Reported measurements

According to lab measurements, EuCu4As2 (R-3m, hexagonal axes, 21 atoms per cell, diffraction) has a unit-cell volume of 350.9 Å³. According to lab measurements, TbB4 (P4/mbm, 20 atoms per cell, diffraction) has a unit-cell volume of 204.9 Å³. According to lab measurements, Zr2Al (hexagonal, P63/mmc, Z = 2) has a unit-cell volume of 123.7 Å³. In the laboratory, Ca3Fe2Si3O12 (cubic garnet, Ia-3d, 160 atoms per cell, powder x-ray diffraction) shows a unit-cell volume of 1753 Å³.